Computed values

cubic Sn3As4 (No. 215) by r2SCAN+rVV10 and r2SCAN -> strongest Raman line 168 cm-1, strongest Raman line percent of area 44, strongest Raman line efficiency 76000 ×10⁻⁹ per cm per sr, total Raman efficiency 170000 ×10⁻⁹ per cm per sr, mean electronic permittivity 15.15
orthorhombic BaVOF4 (No. 43) by r2SCAN+U -> distance to the next valence band of its spin 0.00 eV, distance to the valence top of the other spin 2.56 eV
CsLaCdTe3 (Cmcm) by r2SCAN+rVV10 -> mean phonon frequency (Cs) 52 cm-1, mean phonon frequency (La) 99 cm-1, mean phonon frequency (Cd) 95 cm-1, mean phonon frequency (Te) 93 cm-1
rhombohedral BiFeO3 (R3c) by r2SCAN+U -> largest spin moment within a sphere 3.89 μB, mean spin splitting in the top 1 eV of filled states 0.052 eV, mean spin splitting in the bottom 1 eV of empty states 0.010 eV, best other order less best altermagnet 59 meV per magnetic atom; vs experimental value: ordered moment 3.9 μB (for Fe, give or take 0.2, including the spin that spreads onto neighbouring oxygen, at 5 K, by inelastic neutron scattering, on a single crystal)
cubic RaSrMgMoO6 (No. 216) by r2SCAN+D3(BJ) (remark: without LO-TO splitting) -> highest zone-center phonon 795 cm⁻¹
orthorhombic ScAg5Zn2 (No. 38) by r2SCAN -> plasma frequency 4.03 eV, rms Fermi velocity 4.00 ×10⁵ m/s, resistivity times mean free path 13.1 ×10⁻¹⁶ Ω m², lowest plasma frequency 3.97 eV, highest plasma frequency 4.09 eV, resistivity times mean free path along best axis 12.1 ×10⁻¹⁶ Ω m²
wurtzite MgTe (P63mc) by r2SCAN and r2SCAN+rVV10 (remark: signs depend on the cell's orientation) -> electrons' part of the Pockels coefficient (r33) -1.48 pm/V, electrons' part of the Pockels coefficient (r51) 0.79 pm/V, electrons' part of the Pockels coefficient (r13) 0.81 pm/V
BaSrO2 (R-3m), O vacancy by r2SCAN with HSE06 band edges (remark: further charges may be stable) -> unpaired electrons (charge +2) 0.00, unpaired electrons (charge +1) 1
rhombohedral MoPd2Au (No. 166) by r2SCAN -> unscreened plasma energy of free electrons 6.65 eV, least unscreened plasma energy over polarisations 4.83 eV, lowest plasmon 9.80 eV, plasmonic quality −ε1/ε2 at 633 nm 0.36, sunlight absorbed by an opaque piece 30 %, daylight through a 10 nm film 18 %
rhombohedral Rb2LaCu3F12 (No. 166) by r2SCAN -> magnetic moment 0.22 μB per atom
RaCo2N2 (I4/mcm) by r2SCAN -> resistivity times mean free path along worst axis 167 ×10⁻¹⁶ Ω m²
rhombohedral lead zirconate titanate 50/50 (Pb2ZrTiO6) (No. 160), substitutional molybdenum on the lead site (Mo_Pb), 3a site, fractional coordinates 0, 0, 0, growth limit where the defect forms most readily by r2SCAN with HSE06 band edges -> formation energy with Fermi level in mid gap 2.61 eV
Cs2In2As2S, film, in (110) orientation,, about 12 Å thick, orientation given in the ordered crystal's axes, with thallium in place of the outermost cesium by LDA -> electron affinity 3.65 eV
triclinic TiOSCl6 (No. 2) by r2SCAN+U+rVV10 -> volume 24.2 Å³ per atom
(123)-oriented orthorhombic Ta3Nb2Ru surface (No. 74) by r2SCAN -> work function 4.57 eV
CaCrF5 (C2/c) by r2SCAN+U -> electrons per atom (filled shells, Cr 3d) 3.8, band centre from the valence band top (filled shells, Cr 3d) -2.19 eV, electrons per atom (filled shells, F 2p) 5.7, band centre from the valence band top (filled shells, F 2p) -3.63 eV